Calculated properties

r²SCAN+rVV10 predicts that tetragonal PdBi₂ has a net magnetic moment μ of 0.00 Bohr magnetons per atom.
r2SCAN meta-GGA predicts that Pb₂TiO(SeO₃)₂ClF (P2₁) (remark: signs depend on the cell's orientation) has a r22^el of -0.28 pm/V, a r32^el of -0.45 pm/V, a r12^el of -0.01 pm/V, a r52^el of 0.20 pm/V, a r43^el of -0.39 pm/V and a r41^el of 0.15 pm/V.
GGA-PBEsol gives BaIn₄Sb₂ (C2/m) an average DOS within approximately ±0.2 eV of the Fermi level of 0.307 states/eV per atom.
r2SCAN meta-GGA gives Cu₂NiMn₃O₈ (R3̄m) a distance between the nearest manganese and oxygen atoms of 1.91 angstrom, a distance between the nearest copper and oxygen atoms of 1.98 angstrom and a distance between the nearest nickel and oxygen atoms of 2.03 angstrom.
MACE-MPA-0 (machine-learned potential) predicts that Pt4Cu (I4/m) has an elastic constant C44 of 83.99 GPa, a VRH Poisson's ratio of 0.372, an aggregate compressional wave velocity VP of 4.079 km/s, a transverse elastic wave velocity in the polycrystal of 1.841 km/s and a ΘD (elastic) of 250.9 K.
r2SCAN meta-GGA predicts that CaRh₅As₂ (Immm) has an average volume per atom of 16.3 Å³/atom.
r2SCAN meta-GGA gives Ti₂PdC (P6₃/mmc) a bulk modulus K of 182 GPa.
Experiment gives Sr2Ta2O7 (Cmcm) a band gap of 4.6 eV (powder). HSE06 hybrid DFT predicts that Sr₂Ta₂O₇ (Cmcm) has a calculated lowest direct bandgap of 4.46 eV, a calculated SOC-corrected band gap of 4.43 eV and a calculated smallest direct gap including spin–orbit coupling (SOC) of 4.43 eV.
HSE06+SOC gives hole carriers in Ca₃Rh(CN)₃ (P6₃/m) a thermopower at 600 K for a doping level of 1e+18 cm⁻³ of 792 μV/K, a thermopower at 600 K for a doping level of 1e+19 cm⁻³ of 594 μV/K, a thermopower at 600 K for a doping level of 1e+20 cm⁻³ of 395 μV/K and a thermopower at 600 K for a doping level of 1e+21 cm⁻³ of 193 μV/K.
r²SCAN+SOC gives GeSiSe₃ (C2/m) a SOC-induced valence-band spin splitting of 0.00 meV, a valence-band spin-splitting coefficient α of 0.00 eV Å, a spin splitting ΔCB of 0.00 meV and a k-linear conduction-band spin-splitting coefficient of 0.00 eV Å.
r2SCAN meta-GGA predicts that In₂Ga₂P₂SbAs (P2) has a ΔHf of -0.32 eV/atom.
r2SCAN meta-GGA predicts that Mg₆ZnAl (P6̄m2) has a mean atoms-in-molecules (AIM) charge on Mg of 1.24 e and a mean atoms-in-molecules (AIM) charge on Al of -3.96 e.
r2SCAN meta-GGA predicts that BaMgZnGa (R3m) has a net magnetic moment μ of 0.13 Bohr magnetons per atom.
SCAN predicts that rock-salt SrO (+1% isotropic strain within the (110) plane) has a ΔE vs. the undeformed cell of 1.876 meV atom⁻¹ and a direction-averaged in-plane stress σip (positive for tension) of 1.909 GPa.
r²SCAN+rVV10 gives Cs₃CaGe₂Cl₉ (P3̄m1) a me* of 0.70 m₀.
r2SCAN meta-GGA predicts that BaPtInSn2 (Imm2) has a spectral extent of optical hyperbolicity of 0.00 eV and an average imaginary part of the interband relative permittivity (800–2500 nm) of 35.
r2SCAN meta-GGA gives KLaSi(CN2)4 (P21212) (remark: signs depend on the cell's orientation) a r41^el of 0.46 pm/V, a r52^el of 0.62 pm/V and a r63^el of 0.42 pm/V.
r²SCAN+rVV10 predicts that cubic CaO (100) on top of monoclinic Y₂Si₂O₇ (110) has a W_sep of 1.21 J/m2, a shortest interatomic distance across the interface of 2.29 angstrom and an interfacial dipole energy of -1.39 eV.
r2SCAN meta-GGA predicts that LiCa₄B₃N₆ (Im3̄m) has a shear modulus G of 53 GPa and a modulus of elasticity in tension of 132 GPa.
HSE06 hybrid DFT gives InSbTe₃ (P2₁/m) a calculated electronic band gap of a single layer of 0.18 eV.
r²SCAN+rVV10 predicts that an amorphous solid of 11.0% Si, 89.0% Te by atoms (remark: a learned potential made the glass; this method failed its lab check; its conductivities tend to be low) has an Allen–Feldman thermal conductivity κAF at T = 600 K of 0.129 W/m-K.
In experiments on Tb4GaSbS9 (Aea2), the density is 5.629 g/cm³ (orthorhombic, calculated from X-ray cell). r2SCAN meta-GGA predicts that Tb₄GaSbS₉ (Aea2) (remark: 4f levels left out) has a convex hull distance ΔE_hull of 0.0 meV atom⁻¹, a mass density of 5.57 g cm⁻³ and a formation energy with SOC of -1.806 eV/atom.
r2SCAN meta-GGA gives Ga₆O (R3̄m) a ΔHf of -0.37 eV/atom.
r²SCAN+U+rVV10 gives CsYNiCl₆ (P312) a m* of holes parallel to the (001) plane of 7.8 m₀ and a hole effective mass along the c axis of 10 m₀.
r2SCAN meta-GGA predicts that ScAl3Ge3 (R-3) has an average imaginary part of the interband relative permittivity (800–2500 nm) of 13.
r²SCAN+U gives MgCo4O8 (C2/m) a Pugh ratio (K/G) of 1.62, a vl of 6.52 km/s, a transverse wave speed cT of 3.80 km/s, a Debye-averaged speed of sound of 4.21 km/s, a Debye temperature θD of 580 K and a minimum lattice thermal conductivity κ_min of 1.7 W/m-K.
PBEsol ΔSCF, scaled to measurement predicts that CaLa₅Si₁₂ON₂₁ (P1) (site: La1) has an estimated energy of the first Ce³⁺ 4f–5d absorption band of 2.75 eV.
r²SCAN+rVV10 predicts that Sb₃S₄ (P2₁/c) has a net magnetic moment μ of 0.00 Bohr magnetons per atom.
HSE06 hybrid DFT gives a W atom occupying an In lattice site in InGaZnO₄ (P2/m) (ordered mixed crystal) a spin magnetic moment in the +2 charge state of 1 Bohr magnetons and a spin magnetic moment in the +1 charge state of 2 Bohr magnetons.
r2SCAN meta-GGA gives Ti (P6/mmm) an ε″ (interband, 3 eV) of 20 and an ε″ (interband, 5 eV) of 7.1.
GGA-PBEsol gives AlIn₃N₄ (P4̄3m) a lowest zone-center optical phonon frequency (negative if imaginary) of 118.7 cm⁻¹.
r²SCAN+rVV10 predicts that CdZnSe2 (P3m1) has a square root of the per-axis mean-square displacement (MSD) of Cd at 0 K of 0.047 angstrom, a square root of the per-axis mean-square displacement (MSD) of Zn at 0 K of 0.050 angstrom and a square root of the per-axis mean-square displacement (MSD) of Se at 0 K of 0.044 angstrom.